{"formula": "zirconium telluride (Zr3Te4)", "sg": "R3m, #160", "xc": "r2SCAN+rVV10", "magnetization M [μB/atom]": 0.00}
{"formula": "MnCu6Zn2", "sg": "C2/m", "xc": "r2SCAN meta-GGA", "magnetization M [μB/atom]": 0.00}
{"formula": "sodium chromium fluoride (NaCrF4)", "sg": "P21/c, #14", "xc": "r2SCAN+U", "magnetization M [μB/atom]": 0.00}
{"formula": "EuHgSn intermetallic", "sg": "P63mc, #186", "xc": "r2SCAN meta-GGA", "magnetization M [μB/atom]": 2.34}
{"formula": "Fe3Pt12Cu", "sg": "P4/mmm", "xc": "DFT (PBEsol)", "remark": "not the ground state", "magnetization M [μB/atom]": 0.77}
{"formula": "strontium lanthanum carbide (SrLaC4)", "sg": "Imma, #74", "xc": "r2SCAN meta-GGA", "magnetization M [μB/atom]": 0.00}
{"formula": "Cu5Co7 intermetallic", "sg": "P3m1, #156", "xc": "DFT-LDA", "magnetization M [μB/atom]": 0.87}
{"formula": "L21 AgAuZn2", "xc": "r2SCAN meta-GGA", "magnetization M [μB/atom]": 0.00}
{"formula": "CsAsS3", "sg": "P21, #4", "xc": "r2SCAN+rVV10", "magnetization M [μB/atom]": 0.00}
{"formula": "scandium lead carbide (Sc4Pb2C)", "sg": "I4/mmm, #139", "xc": "r2SCAN meta-GGA", "magnetization M [μB/atom]": 0.00}
{"formula": "AlCrGeO6", "sg": "P42nm, #102", "xc": "r2SCAN+U", "magnetization M [μB/atom]": 0.11}
{"formula": "gallium vanadium oxide (Ga2VO4)", "sg": "Imma, #74", "xc": "r2SCAN+U", "magnetization M [μB/atom]": 0.00}
{"formula": "TiOsFeAl intermetallic", "sg": "F-43m, #216", "xc": "r2SCAN meta-GGA", "magnetization M [μB/atom]": 0.24}
{"formula": "sodium manganese chromium telluride (NaMnCrTe3)", "sg": "P-6c2, #188", "xc": "r2SCAN meta-GGA", "magnetization M [μB/atom]": 0.00}
{"formula": "copper niobium nitride (CuNbN2)", "sg": "R-3m, #166", "xc": "r2SCAN meta-GGA", "magnetization M [μB/atom]": 0.00}
{"formula": "Rb3U2Ge2O11", "sg": "P21/c, #14", "xc": "r2SCAN+U", "magnetization M [μB/atom]": 0.06}
{"formula": "MoSb7As24Te48", "sg": "Cm", "xc": "r2SCAN+rVV10", "remark": "the magnetic order is undecided", "magnetization M [μB/atom]": 0.04}
{"formula": "Ta2Ru7Co", "sg": "P3m1", "xc": "DFT (PBEsol)", "magnetization M [μB/atom]": 0.08}
{"formula": "TaFeRhAl intermetallic", "sg": "F-43m, #216", "xc": "r2SCAN meta-GGA", "magnetization M [μB/atom]": 0.00}
{"formula": "CeCoSiH", "sg": "P4/nmm", "xc": "r2SCAN meta-GGA", "magnetization M [μB/atom]": 0.00}
{"formula": "potassium cadmium fluoride (K5Cd3F12)", "sg": "P-62m, #189", "xc": "r2SCAN meta-GGA", "magnetization M [μB/atom]": 0.05}
{"formula": "YZr2Te3", "sg": "P-6m2", "xc": "r2SCAN+rVV10", "remark": "the magnetic order is undecided", "magnetization M [μB/atom]": 0.15}
{"formula": "titanium manganese nitride (Ti4Mn2N)", "sg": "Fd-3m, #227", "xc": "r2SCAN meta-GGA", "magnetization M [μB/atom]": 0.38}
{"formula": "NiIr3Ge4", "sg": "Pm", "xc": "r2SCAN meta-GGA", "magnetization M [μB/atom]": 0.00}
{"formula": "Fe3Ir4Cu intermetallic", "sg": "P4/mmm, #123", "xc": "r2SCAN+SOC", "remark": "not the ground state", "magnetization M [μB/atom]": 1.21}
{"formula": "yttrium sesquitelluride", "sg": "Immm, #71", "xc": "HSE06+D3", "magnetization M [μB/atom]": 0.00}
{"formula": "MnCoPtAu", "sg": "Pmmm", "xc": "HSEsol", "remark": "not the ground state; doubtful: the run may have ended in a false, metastable or unconverged electronic or spin state", "magnetization M [μB/atom]": 0.51}
{"formula": "ordered Sn0.25Si0.75", "sg": "Cmmm, #65", "xc": "r2SCAN meta-GGA", "magnetization M [μB/atom]": 0.00}
{"formula": "Fe2CoGe", "sg": "P4/mmm", "case": "+1% biaxial strain in the (100) plane", "xc": "DFT (PBEsol)", "magnetization M [μB/atom]": 1.27, "experiment": "unstrained Fe2CoGe (F-43m): saturation moment per atom = 1.35 μB (polycrystal, 5 K, SQUID magnetometry at 5 T)"}
{"formula": "francium chromium iodide (Fr2CrI6)", "sg": "Fm-3m, #225", "xc": "r2SCAN+U+rVV10", "magnetization M [μB/atom]": 0.00}
{"formula": "strontium nickel oxide (Sr9Ni7O21)", "sg": "R-3c, #167", "xc": "r2SCAN+U", "magnetization M [μB/atom]": 0.00}
{"formula": "ZnAlSbTe", "sg": "Pmn21, #31", "xc": "r2SCAN+rVV10", "magnetization M [μB/atom]": 0.00}